triclinic C24H10Br2F8N4 [P-1, No. 2]; r2SCAN+rVV10; volume: 11.2 Å³/atom; vs measured: volume = 11.85 Å³/atom (150 K, diffraction)
6H-SZn, pressure: 4.5 GPa; r2SCAN+D4; volume: 18.4 Å³/atom; vs measured: SZn (10-layer polytype, P63mc) at ambient pressure: volume = 19.76 Å³/atom (diffraction)
monoclinic Br3Cu2F [C2/m, No. 12]; r2SCAN+rVV10; volume: 22.0 Å³/atom
orthorhombic Co3GaSm3 [Cmcm, No. 63]; r2SCAN; volume: 20.1 Å³/atom
tetragonal MnNbTa4 [P4/mmm, No. 123]; r2SCAN; volume: 16.7 Å³/atom
orthorhombic Fe10Ga5Sn [Immm, No. 71]; r2SCAN (remark: doubtful: it relaxed to a cell whose proportions differ from the given one's by over 8%); volume: 13.2 Å³/atom
cubic Ba2CoO6U [Fm-3m, No. 225]; r2SCAN; volume: 14.5 Å³/atom
Y3Ni2Hg3 [P-62m]; MACE-MPA-0 (machine-learned potential); volume: 21.9 Å³/atom
CrB-type GeY [Cmcm, No. 63]; PBEsol; volume: 22.0 Å³/atom
tetragonal NdNiO2 [P4/mmm, No. 123]; r2SCAN+U; volume: 12.7 Å³/atom; vs measured: volume = 12.61 Å³/atom (diffraction)
tetragonal AsCu4La2P3 [P-4m2, No. 115]; r2SCAN; volume: 17.2 Å³/atom
rhombohedral As3KZn4 [R-3m, No. 166]; r2SCAN; volume: 21.8 Å³/atom
L12 Al3Sc; PBE+D3; volume: 16.6 Å³/atom
tetragonal AgAu9Pt2 [P4/mmm, No. 123]; r2SCAN; volume: 17.1 Å³/atom
tetragonal FeGa2Pt4Zn [P4/mmm, No. 123]; r2SCAN; volume: 14.4 Å³/atom
monoclinic Br5CeSc [P21/m, No. 11]; r2SCAN+rVV10; volume: 28.5 Å³/atom
tetragonal HfO4Sn2 [P42/mbc, No. 135]; PBEsol; volume: 17.0 Å³/atom
tetragonal Cl6HoNaRb2 [I4/m, No. 87]; r2SCAN+rVV10; volume: 28.6 Å³/atom
monoclinic BaF8HfIn2 [P2/m, No. 10]; r2SCAN; volume: 18.8 Å³/atom
tetragonal CoNi2Ti [I4/mmm, No. 139]; r2SCAN; volume: 11.6 Å³/atom
cubic W [Fd-3m, No. 227], +0.75% equibiaxial strain in (001); PBEsol; volume: 16.4 Å³/atom; vs measured: unstrained W (Im-3m): volume = 15.85 Å³/atom (298 K, diffraction)
monoclinic Se2Te [C2, No. 5], -3% strain applied along the [010] axis; HSE06+D3 (remark: doubtful: the cell may not be fully relaxed); volume: 30.0 Å³/atom
Mg3BN3 [P63/mmc]; MS1; volume: 12.4 Å³/atom; vs measured: volume = 12.46 Å³/atom (diffraction)
tetragonal AgF6LuRb2 [I4/m, No. 87]; r2SCAN; volume: 18.1 Å³/atom